When TaVIr2 intermetallic [P4/mmm, no. 123] is calculated with r²SCAN, the principal component of the electric field gradient at the vanadium site is -1.01 ×10²¹ V/m² and the asymmetry parameter η of the V EFG tensor is 0.07.
We ran HISS on Sr2Au intermetallic [Pnnm, no. 58] and found that its calculated band gap E_g is 0.00 eV.
When a neutral Ce vacancy in CeNi2Al3 [P6/mmm] (36-atom cell, from the pure elements) is calculated with SOGGA11 (remark: doubtful: it includes the strain energy of another functional's geometry), the ΔE_f is 3.36 eV.
We ran mBEEF on Br substituting for O (1-fold site) in BaTiV2O8 [P-3m1] (1 in 24) and found that its cell spin magnetic moment is 0.999 μB.
When CaSnTe2 (calcium tin telluride) [P4/mmm, no. 123] is calculated with HISS, the calculated lowest direct bandgap is 0.587 eV and the direction-averaged hole mass m_h (harmonic mean) is 0.051 m₀.
We ran DD-RSH-CAM on Sr on the C site in 4H-SiC (Wyckoff position 2a (0, 0, 0.19)) (remark: further charges may be stable) and found that its charge-state transition level (1+/1−) referenced to the VBM is 2.82 eV and its charge-state transition level (1+/1−) under the CBM is 0.54 eV.
When a neutral As-on-P antisite (site 4 of 6) in AlGa3P3As [Pmm2, no. 25] (simulation box of 32 atoms) is calculated with r²SCAN+D3(BJ)-ATM, the calculated largest E_g near the Fermi energy is 1.689 eV and the calculated HOMO-LUMO gap is 1.689 eV.
Measurements on PbAg7P3S12 (monoclinic) find a band gap of 2.09 eV. We ran r²SCANh on PbAg7P3S12 [P21/c, no. 14] (with r2SCAN cell and atomic positions) and found that its calculated band gap E_g is 2.63 eV.
When Y3Cu [Cmcm] is calculated with r²SCAN, the net magnetization is 0.00 μB per atom.
When La3IrSe2 (lanthanum iridium selenide) [Fddd, no. 70] is calculated with r²SCAN+rVV10, the resistivity–mean free path product along the worst axis is 129 ×10⁻¹⁶ Ω m².
Experimentally, RbTiO5As (Pna21) has a volume of 14.90 Å³/atom (295 K, diffraction). When RbTiO5As [Pna21, no. 33] is calculated with r²SCAN, the volume is 14.9 A^3/atom.
When Ti2Fe12P7 (titanium iron phosphide) [P-6, no. 174] is calculated with r²SCAN, the elastic stiffness C11 is 337 GPa, the elastic stiffness C12 is 111 GPa, the elastic stiffness C13 is 110 GPa, the elastic stiffness C33 is 287 GPa and the elastic stiffness C44 is 123 GPa.
When MoIr2Zn intermetallic [P4/mmm, no. 123] is calculated with r²SCAN, the ε_2^inter(3 eV) is 21 and the ε_2^inter(5 eV) is 10.
We ran r²SCAN on La2Ni3As [Fmmm] and found that its resistivity–mean free path product along the worst axis is 38.4 ×10⁻¹⁶ Ω m².
As measured, Li2C6H4O8S2·4H2O (P-1) has a volume of 9.38 Å³/atom (295 K, diffraction). When Li2C6H4O8S2·4H2O [P-1] is calculated with r²SCAN+rVV10, the volume is 8.8 A^3/atom.
We ran r²SCAN on Mg4Au3As [R-3m] and found that its elastic stiffness C11 is 126 GPa, its elastic stiffness C12 is 70.0 GPa, its elastic stiffness C13 is 53.3 GPa, its elastic stiffness C33 is 61.4 GPa, its elastic stiffness C44 is 19.9 GPa and its elastic stiffness C14 is -7.1 GPa.